First-principles data

According to r2SCAN0, of the electrons alone, at long wavelengths, monoclinic Ba₂SrB₂O₆ (space group C2/c) has an optical birefringence of 0.108 and a real part of the refractive index of 1.685.
At the band alignment (HSE06, as a correction to r2SCAN+rVV10) level, the (210) surface of tetragonal BaTiO3 (space group P4mm) (against: Si) shows a HSE06 conduction band offset at the most stable surface relative to Si of 1.69 eV, a hole barrier height from Si (HSE06, most stable facet) of 0.50 eV and a HSE06 limiting injection barrier from Si of 0.50 eV.
At the revTPSS level, orthorhombic Ca₂SrSSe₂ (space group Immm) (remark: doubtful: it includes the strain energy of another functional's geometry) shows a mixing energy relative to Sr₃SSe₂ and Ca₃SSe₂ in the Immm structure of 12.68 meV atom⁻¹.
According to r2SCAN meta-GGA, tetragonal ZnRhHf₄ (space group P4/mmm) has a mean ε2 over 800–2500 nm (interband only, no Drude term) of 32.
According to optPBE-vdW, RuNiCu5Al (space group Pmm2) (at 4 GPa) has a mean atomic volume of 12.2 Å³ per atom.
According to band alignment in G0W0 (on r2SCAN's bands), tetragonal Be₂Lu₂SiO₇ (100) (space group P4̄2₁m) (remark: about 0.6 eV more on a face of like energy) has a surface ionisation potential of the most stable crystal face from one-shot GW of 8.36 eV and a depth of the G0W0 conduction band minimum below the vacuum level at the most stable surface of 0.56 eV.
According to r2SCAN meta-GGA, rhombohedral ScMg₂BiO₆ (space group R3) (absolute temperature 300 K) has a phonon frequency at which cumulative κ_lat reaches 50% of the total of 63 cm-1 and a phonon frequency at which cumulative κ_lat reaches 90% of the total of 121 cm-1.
At the r2SCAN with HSE06 band edges level, Ti on Pb's site in PbTiO3 (space group C2/c) shows a PL band width W(300 K) for hole capture by the +1 state of 0.65 eV.
According to r2SCAN meta-GGA, triclinic Ta₃Ti₄Al₃Ca₁₀Si₁₀O₅₀ (space group P1̄) has an electron effective mass m* of 2.30 mₑ.
At the r2SCAN meta-GGA level, MnPt6Sn (space group P4/mmm) shows a ρλ along the worst axis of 11.3 ×10⁻¹⁶ Ω m² and a spin polarisation of the current of 16 %.
At the PBEsol+D3 level, AgO (space group C2/m) shows a N(E) within ~0.4 eV of EF of 0.399 states/eV per atom.
At the r2SCAN+rVV10 level, HfTeSe (space group C2/m) (at 600 K) shows a median velocity of phonons carrying heat along the worst-conducting direction of 1.1 km/s and a median relaxation time τ of the heat carriers in the most thermally resistive direction of 34 ps.
According to r2SCAN meta-GGA, hexagonal ZnCu₃Ni₃ (space group P6₃/m) has a mean atomic volume of 11.2 Å³ per atom.
At the r2SCAN meta-GGA level, tetragonal Ta₂TiZnBa₄O₁₂ (space group P4/mmm) (remark: has imaginary modes; without LO-TO splitting) shows a top zone-centre optical mode of 805 cm-1.
At the r2SCAN+rVV10 level, K4La3US8 (space group R-3m) shows a modulus of the U atomic spin moment with SO coupling of 2.41 μ_B.
According to r2SCAN meta-GGA, cubic GaVFe₂ (space group Fm3̄m) has a wavelength of the reflectance dip of 630 nm and a reflectance at the dip of 51 %.
According to r2SCAN meta-GGA, tetragonal InPdMg₄ (space group I4/mcm) has an ε1 at 633 nm of -22 and an imaginary relative permittivity (2nk) at 633 nm of 12.
According to HSE06 + SOC, positive charge carriers (holes) in hexagonal AuAgY₂O₄ (space group P6̄m2) has a thermoelectric power at room temperature and a carrier density of 1e+18 cm⁻³ of 754 μV/K, a thermoelectric power at room temperature and a carrier density of 1e+19 cm⁻³ of 555 μV/K, a thermoelectric power at room temperature and a carrier density of 1e+20 cm⁻³ of 355 μV/K and a thermoelectric power at room temperature and a carrier density of 1e+21 cm⁻³ of 144 μV/K.
According to r2SCAN meta-GGA, orthorhombic Ga₃MnV₁₂ (space group Pmmm) has a magnetic moment per atom of 0.21 μ_B/atom.
At the r2SCAN with HSE06 band edges level, a dysprosium atom occupying a gallium lattice site (Dy_Ga) in zinc-blende GaP (space group F4̄3m) (in the growth limit that most favours this defect) (remark: further charges may be stable) shows a formation energy in the 0 charge state with the Fermi level at the valence band maximum of 2.58 eV.
According to r2SCAN+rVV10, Cu2MgSiTe3S (space group Cm) has a bulk modulus B of 60 GPa.
At the r2SCAN meta-GGA level, B2 PdAl (space group Pm-3m) shows an optical reflectivity R at 450 nm of 27 %, an optical reflectivity R at 550 nm of 48 %, an optical reflectivity R at 633 nm of 90 % and an optical reflectivity R at 650 nm of 92 %.
At the r2SCAN+U level, triclinic SrCo₂As₂O₈ (space group P1̄) shows a mean onsite force constant of the strontium atoms of 96 N/m, a mean onsite force constant of the cobalt atoms of 174 N/m, a mean onsite force constant of the arsenic atoms of 775 N/m and a mean onsite force constant of the oxygen atoms of 255 N/m.
At the r2SCAN meta-GGA level, rhombohedral Ga₃ZnSc₄ (space group R3̄m) shows an interband ε2 at 0.5 eV of 3.9, an interband ε2 at 0.75 eV of 8.8, an interband ε2 at 1 eV of 13, an interband ε2 at 1.25 eV of 28, an interband ε2 at 1.5 eV of 37 and an interband ε2 at 2 eV of 27.
According to r2SCAN meta-GGA, orthorhombic Rh₄Ni₃ (space group Immm) has an optical reflectivity R at 450 nm of 72 %, an optical reflectivity R at 550 nm of 73 %, an optical reflectivity R at 633 nm of 74 % and an optical reflectivity R at 650 nm of 74 %.
At the r2SCAN meta-GGA level, monoclinic In₃RhBa₃ (space group C2/m) shows a ρλ along the worst axis of 81.6 ×10⁻¹⁶ Ω m².
According to r2SCAN + SOC, holes in BaLa2In2S7 (space group Pbam) has a thermoelectric power at room temperature and a carrier density of 1e+18 cm⁻³ of 479 μV/K, a thermoelectric power at room temperature and a carrier density of 1e+19 cm⁻³ of 285 μV/K, a thermoelectric power at room temperature and a carrier density of 1e+20 cm⁻³ of 125 μV/K and a thermoelectric power at room temperature and a carrier density of 1e+21 cm⁻³ of 94 μV/K.
At the r2SCAN meta-GGA level, GaAlO3 (space group Pna21) (remark: signs depend on the cell's orientation) shows a frequency-doubling coefficient d33 of -0.67 pm/V, a frequency-doubling coefficient d32 of 0.31 pm/V and a frequency-doubling coefficient d31 of -0.09 pm/V.
At the r2SCAN meta-GGA level, hexagonal ZrTe (space group P6̄m2) shows a shear modulus of 59 GPa and a Young's modulus E of 147 GPa.
According to r2SCAN meta-GGA, orthorhombic PdBa₂H₄ (space group Pnma) has a clamped-ion dielectric permittivity ε(∞) of 6.58, an ionic contribution to the dielectric constant of 8.54, a real part of the refractive index of 2.57, an optical birefringence of 0.092, a below-gap reflectance of 0.193 and an electronic polarizability of 18.4 Å³ per formula unit.
At the r2SCAN meta-GGA level, rhombohedral AlCr₂C (space group R3̄m) shows a shear modulus of 96.1 GPa, a Young's modulus E of 236 GPa, a Poisson's ratio σ of 0.23, a mass density of 5.00 g/cm^3, a bulk modulus of 146 GPa and a universal elastic anisotropy index of 0.33. Measurements on AlCr2C (211 MAX phase, P63/mmc) find a density of 5.24 g/cm³. Measurements on AlCr2C (P63/mmc) find a shear modulus of 121 GPa (ceramic), a Poisson's ratio of 0.2 and a bulk modulus of 165 GPa (powder, synchrotron X-ray diffraction in diamond-anvil cell). Measurements on AlCr2C (phase not stated) find a Young's modulus of 288 GPa (polycrystal, 298 K, hot-pressed, dense, possible trace Cr7C3).
At the r2SCAN meta-GGA level, cubic CoMn₂Mo (space group Fm3̄m) shows an optical reflectivity R at 450 nm of 58 %, an optical reflectivity R at 550 nm of 55 %, an optical reflectivity R at 633 nm of 60 % and an optical reflectivity R at 650 nm of 61 %.